compound	symmetry	case	functional	remark	computed band gap [eV]	experiment
La2CuTiS5	Cmc21	-	DFT-r2SCAN	-	0.76	-
NaMg2NpO6	R3, rhombohedral	-	DFT-HSE06	-	3.12	-
Cs2PbTa6Cl18	R-3, rhombohedral	-	DFT-r2SCAN	-	1.54	-
Mn2GeSe4	Cmmm	-	DFT-HSE06	not the ground state; doubtful	0.37	-
InAlP2	Pmn21, orthorhombic	-	DFT-r2SCAN	-	1.85	In0.5Al0.5P (zincblende random alloy, F-43m): smallest direct gap 2.6 eV (film, low-temperature optical absorption)
Rb3BAs2	C2/c, monoclinic	+3.6% shear deformation between [001] and [010]	DFT-HSE06	-	2.02	-
MgCoCuZn2As3	P21/m, monoclinic	-	r2SCAN+rVV10	-	0.00	-
Cd4SSe3	Amm2, orthorhombic	-	DFT-r2SCAN	-	1.07	-